Computed values

| Compound | Space group | Case | experiment | Functional | Remark | Result |
|---|---|---|---|---|---|---|
| Ti₃PdC | #12 | - | - | r2SCAN | - | net magnetic moment μ 0.0 μB per atom |
| HfTi₂C | #166 | - | - | r2SCAN | - | D(EF) 0.69 per eV per atom |
| Ba₄Hf₃O₁₀ | #139 | p-type carriers | - | HSE06 + SOC | - | (S²σ/τ)_max at T = 300 K 25 ×10¹⁰ W/(m K² s); (S²σ/τ)_max at T = 600 K 37 ×10¹⁰ W/(m K² s); (S²σ/τ)_max at T = 900 K 43 ×10¹⁰ W/(m K² s) |
| GeAsSe(001)/CaMoO₄(001) heterostructure | - | - | - | r2SCAN+rVV10 with HSE06 band edges | - | valence-band edge of GeAsSe above that of CaMoO₄ 2.18 eV; conduction-band edge of GeAsSe above that of CaMoO₄ -0.36 eV |
| NbSiC₂ | #160 | - | - | r2SCAN | - | V/N 12 Å³ per atom |
| Mg₂GaSbN₄ | #31 | - | - | r2SCAN | signs depend on the cell's orientation | r33 (ionic) -1.56 pm/V; r13 (ionic) 0.78 pm/V; r23 (ionic) 0.99 pm/V; r51 (ionic) 0.60 pm/V; r42 (ionic) 0.52 pm/V |
| CdHg3S2Te2 | Amm2 | - | - | r2SCANh | - | computed lowest direct bandgap 0.307 eV |
| PdAuSn | F-43m | - | - | SevenNet-0 (machine-learned potential) | - | lowest q = 0 optical phonon frequency ν_opt (minus sign if imaginary) 76.45 1/cm |
| Al₂MoO₆ | #136 | electron transport | - | HSE06 + SOC | - | (S²σ/τ)_max at T = 600 K 14 ×10¹⁰ W/(m K² s); (S²σ/τ)_max at T = 900 K 23 ×10¹⁰ W/(m K² s) |
| amorphous LaAlO₃ | - | C at the Al position, averaged over sites | - | HSE06 | this method failed its lab check; a learned potential made the glass | (0/+) defect level above the top of the valence band 4.58 eV; (0/+) defect level below the bottom of the conduction band 0.69 eV; (−/0) defect level above the top of the valence band 3.28 eV; (−/0) defect level below the bottom of the conduction band 1.98 eV; (−/+) defect level above the top of the valence band 3.93 eV; (−/+) defect level below the bottom of the conduction band 1.33 eV |
| C₆H₈ClCuN₂ | #15 | - | - | r2SCAN+rVV10 | - | Pugh ratio (K/G) 2.57; longitudinal wave speed cL 3.78 km s⁻¹; shear-wave speed cs 1.91 km s⁻¹; mean acoustic wave velocity 2.15 km s⁻¹; θD 297 K; κ_min 0.92 W/m-K |
| ordered Sr₀.₀₅Ca₀.₉₅ | #123 | - | - | r2SCAN | - | plasma frequency ωp 3.84 eV; Fermi-surface rms average of vF 4.35 ×10⁵ m/s; λ × ρ0 15.6 ×10⁻¹⁶ Ω m²; plasma frequency along the direction where it is lowest 3.65 eV; maximum plasma frequency 3.93 eV; resistivity × MFP along the best axis 15.0 ×10⁻¹⁶ Ω m² |
| ZrRh₅Al₄ | #123 | - | - | r2SCAN | - | computed Eg 0.0 eV |
| hexagonal GaTe | P63/mmc | - | GaTe (P63/mmc): smallest direct gap = 1.45 eV (film, optical transmission) | HSE06 | - | computed Eg^dir 1.48 eV |
| Rb₂LaCeS₄ | #10 | - | - | r2SCAN+rVV10 shifted to the HSE06 gap | - | E_onset (direct absorption, α = 1/μm) 3.12 eV; computed absorption edge offset above Eg 0.09 eV; E_onset (direct absorption, α = 10/μm) 5.38 eV; direct absorption coefficient at 589 nm 0.00 per μm; theoretical maximum power conversion efficiency of a 0.5 μm thick solar cell from direct absorption 2.5 % |
| rhombohedral La₂CoMnO₆ | - | - | La2CoMnO6 (monoclinic double perovskite, P21/c): electronic permittivity = 3.84 (ceramic, 300 K, infrared reflectivity) | r2SCAN+U shifted to the HSE06 gap | - | n∞ 2.44; clamped-ion dielectric permittivity ε(∞) 5.94; real refractive index (589 nm) 2.64; Δn (long-wavelength limit) 0.045; birefringence Δn at 589 nm 0.044; E_onset (direct absorption, α = 1/μm) 3.01 eV |